Calculated properties

1. InSc2Al4N7 (space group R3m), +2% biaxial strain in the (0001) plane, other dimensions held: PBEsol harmonic mean of the directional hole effective masses 0.710 m0, energy relative to the unstrained structure 11.36 meV per atom, mean biaxial stress (tension positive) 7.351 GPa
2. hexagonal Mn₃Ge(10-10) slab: r2SCAN work function 4.21 eV
3. orthorhombic FeNi₃B₂ (space group Fmm2, No. 42): r2SCAN DOS at E_F 0.60 per eV per atom
4. Mg5SeS4 (space group I4/mmm), at 300 K: r2SCAN median mean free path of heat-carrying phonons 37 nm, thermal-conductivity-weighted median phonon group velocity 3.7 km s⁻¹, median lifetime of the phonons responsible for heat conduction 10 ps
5. TiCu2Pd (space group P4/mmm): PET-OMat-S (machine-learned potential) (remark: doubtful: the cell and its end members may not have kept one structure) formation energy referenced to the Pm-3m phases of TiPd₃ and TiCu₃ 10.81 meV per atom
6. rhombohedral CoOsF₆ (space group R-3, No. 148): r²SCAN+rVV10 (remark: doubtful: the run may have ended in a false, metastable or unconverged electronic or spin state) E_form -1.99 eV/atom
7. orthorhombic Ba₃AlAs₃ (space group Cmce, No. 64): HSE06 theoretical minimum direct band gap 1.30 eV
8. CaB2C6 (space group Amm2): r2SCAN net magnetic moment μ 0.00 Bohr magnetons per atom
9. Fd-3m LuRh2(110) on Pm-3m YZn(110): r²SCAN+rVV10 work of separation per unit area 3.54 J/m^2, shortest nearest-neighbor distance across the interface 2.42 Å, contact potential difference Φ(film) − Φ(substrate) 0.45 eV
10. GaIn4P2As3 (space group Imm2), +2% biaxial strain in the (001) plane: PBEsol lowest zone-center optical phonon frequency (negative if imaginary) 44.63 cm-1
11. monoclinic K₂LaAcS₄ (space group P2/m, No. 10): r²SCAN+rVV10 5f orbital population per Ac atom (occupied states) 0.5, mean energy of the filled actinium 5f states measured from the valence band edge -1.62 eV, 3p orbital population per S atom (occupied states) 4.9, mean energy of the filled sulfur 3p states measured from the valence band edge -0.86 eV
12. Ba3SiO3(PO4)(OH) (space group C2): r2SCAN CBM effective mass 0.79 m0
13. monoclinic U₂(C₂O₄)F₆·2H₂O (space group C2/c, No. 15): r²SCAN+U average volume per atom 11.3 Å^3/atom; vs measured: volume = 11.22 Å³/atom (293 K, diffraction)
14. LaTi₀.₇₅Y₀.₂₅O₃ (space group Pnma, No. 62), chemically disordered alloy: HSE06 theoretical band gap 2.03 eV
15. cubic SrNiP (space group P2₁3, No. 198): r2SCAN E_form -0.95 eV/atom
16. rhombohedral Na₃Cr₃TiSe₈ (space group R-3m, No. 166): r2SCAN average volume per atom 21.9 Å^3/atom